Calculated properties

## hexagonal diamond silicon, -3.6% (11-20) biaxial strain
r²SCAN results
V/N: 19 A^3/atom
experimental value: unstrained Si (Fd-3m): volume = 20.02 Å³/atom (diffraction)